Simulation summary

Crystal, Space group, Case, Functional, Result, lab value
Hf3B4N, R-3m, spin-orbit: if heavy, "the Boltzmann equation for a metal (on r²SCAN's electron-phonon coupling, with PBEsol's spin-orbit correction)", "electron-phonon resistivity ρe-ph at T = 300 K 11.81 uOhm cm; phonon-limited resistivity at 300 K along the most conductive direction (r2SCAN, with any spin-orbit correction) 11.67 uOhm cm; ratio of worst-direction to best-direction resistivity in r2SCAN, after any SOC correction 1.04; electron λ_mfp (300 K, r2SCAN, any SOC correction applied) 14.3 nm; electron transport relaxation time τtr at 300 K (Drude model, r2SCAN, incl. any SOC correction) 15.8 fs; line resistivity at 8 nm linewidth and 300 K (square cross-section, r2SCAN with any spin-orbit coupling correction) 31.6 uOhm cm", -
Ni3Si, Pm-3m, spin-orbit: if heavy, "phonons alone in r²SCAN, at 300 K", "electron-phonon resistivity ρe-ph at T = 300 K 36.36 uOhm cm; electron λ_mfp (300 K, r2SCAN, any SOC correction applied) 9.5 nm", "resistivity 80 μΩ cm (295 K, lower end of the range 80–90 quoted in a review's table)"
Fe4Pd3Pt, P4/mmm, -, "phonons alone in PBEsol, with the spins held in order, at 300 K", "electron-phonon resistivity ρe-ph at T = 300 K 3.22 uOhm cm; electronic mean free path ℓ (300 K, phonon scattering only) 54.0 nm", -
Co2Ni, I4/mmm, -, "phonons alone in PBEsol, with the spins held in order, at 300 K", "electron-phonon resistivity ρe-ph at T = 300 K 2.13 uOhm cm; electronic mean free path ℓ (300 K, phonon scattering only) 66.6 nm", -